We ran DFT (PBEsol) on cubic PtGe2 (platinum digermanide) (space group Fm-3m, no. 225) and found that its electronic density of states near the Fermi level (within about 0.4 eV) is 0.435 states/eV per atom. We ran r2SCAN+U on YVO3 (space group C2/c) and found that its stiffness coefficient c46 is -7.5 GPa. When orthorhombic KNaAu2Se2 (space group Amm2, no. 38) is calculated with DFT (r2SCAN) (remark: without LO-TO splitting), the highest optical phonon frequency at Γ is 232 1/cm. We ran r2SCAN+U on rhombohedral CoGeF6 (space group R-3, no. 148) and found that its mean Bader charge on cobalt atoms is 1.61 e, its mean Bader charge on germanium atoms is 2.83 e and its mean Bader charge on fluorine atoms is -0.74 e. We ran DFT (r2SCAN) on tetragonal Hf2Ni (space group I4/mcm, no. 140) and found that its mean Bader charge on hafnium atoms is 0.78 e and its mean Bader charge on nickel atoms is -1.56 e. We ran r2SCAN+U shifted to the HSE06 gap on monoclinic Be2CoF6 (space group C2/c, no. 15) and found that its photon energy at which the direct absorption coefficient reaches 1 μm⁻¹ is 5.43 eV, its calculated onset–gap separation (E_onset − E_gap) is 0.12 eV, its photon energy at which the direct absorption coefficient reaches 10 μm⁻¹ is 9.02 eV, its α at 589 nm (direct transitions only) is 0.00 per μm and its maximum theoretical PV efficiency for a 0.5-micrometer-thick absorber (direct absorption only) is 0.0 %. We ran DFT (r2SCAN) on the trigonal Hf5PbSnB8 (0001) surface (space group P3m1, no. 156) and found that its γ_surf is 0.32 J m-2. When the (001) surface of LiCu3 (space group Pmmn) is calculated with DFT (r2SCAN), the work function is 3.59 eV. We ran r2SCAN+U+rVV10 on trigonal Cs3AgCo2Cl8 (space group P-3m1, no. 164) and found that its calculated smallest direct band-gap energy Eg,dir is 2.94 eV. Measurements on Ba3Cr2O8 (R-3m) find a = 5.745, c = 21.388 Å (296 K, diffraction). When Ba3Cr2O8 (space group R-3m) is calculated with r2SCAN+D4, the a is 5.725 Å and the cell length c is 21.338 Å. We ran DFT (r2SCAN) on D019 Ti3In (space group P63/mmc) and found that its ρ(300 K) is 72.0 μΩ·cm. We ran r2SCAN+rVV10 on the hexagonal CuNb4Se8 (0001) surface (space group P63/mmc, no. 194) and found that its work function is 5.09 eV. We ran DFT (r2SCAN) on the orthorhombic CeYbS3 (011) surface (space group Cmcm, no. 63) (S-terminated, with S, S and Ce2Yb2 beneath) and found that its scalar surface stress ½ Tr f (positive if tensile) is 1.2 N/m. When orthorhombic Y2Pd5Cu (space group Pbam, no. 55) is calculated with DFT (r2SCAN), the ε″ (interband, 3 eV) is 20 and the ε″ (interband, 5 eV) is 9.4. When monoclinic MnAs2O7 (space group P21, no. 4) is calculated with r2SCAN+U, the net spin moment is 0.00 Bohr magnetons per atom. Measurements on LaNbO4 (C2/c) find a volume of 13.95 Å³/atom (diffraction). When orthorhombic LaNbO4 (lanthanum niobate) (space group Cmc21, no. 36) is calculated with DFT (r2SCAN), the mean atomic volume is 13.7 Å³/atom. We ran DFT (r2SCAN) on Sc2Pt2Zn3 (space group C2/m) (remark: metallic, and in good metals electrons carry most of the heat) and found that its K/μ is 2.85, its longitudinal elastic wave velocity (vl) is 4.30 km s⁻¹, its transverse acoustic velocity is 2.10 km s⁻¹, its average sound speed v_avg is 2.36 km s⁻¹, its θD is 274 K and its minimal lattice thermal conductivity (k_min) is 0.72 W/(m·K). When tetragonal Fe14AlSi (space group P4/mmm, no. 123) is calculated with DFT (r2SCAN), the ρ is 7.41 g/cm3, the E_hull (compound itself excluded from the hull) is 11 meV/atom, the E_coh per atom is 4.70 eV atom⁻¹ and the DOS(EF) is 0.53 per eV per atom. When cubic Gd3Ga5O12 (gadolinium gallium garnet) (space group Ia-3d, no. 230) is calculated with DFT (r2SCAN) (remark: the magnetic order is undecided), the maximum on-site magnetic moment is 6.88 Bohr magnetons, the magnetization is 0.00 T and the energy by which FM order is favored over the best competing order is -1 meV per magnetic atom. We ran DFT (r2SCAN) on ZnCrPa2O8 (space group C2/m) and found that its mean Cr spin magnetic moment including the spin polarization it induces is 2 Bohr magnetons. When rhombohedral Hg2Zn3S4Se (space group R3m, no. 160) is calculated with PET-OMAD-S (machine-learned potential), the formation energy per atom is -0.52 eV atom⁻¹. When trigonal Rh7Pt2 (space group P-31m, no. 162) is calculated with DFT (r2SCAN), the lightness in the CIE L*a*b* color space is 92, the colour parameter a* is -1, the b* coordinate in CIELAB colour space is 3 and the chroma (C*ab) is 3. When substitutional N on the S site in 4H-zinc sulfide (space group P63mc, no. 186) (2a position (0, 0, 0.19), optimal growth conditions for forming this defect) is calculated with r2SCAN with HSE06 band edges (remark: further charges may be stable), the E_form (EF at midgap) is 1.48 eV. When monoclinic Y4Ge2SeS (space group P2/m, no. 10) is calculated with DFT (r2SCAN), the ρλ product along the least favorable axis is 80.2 ×10⁻¹⁶ Ω m².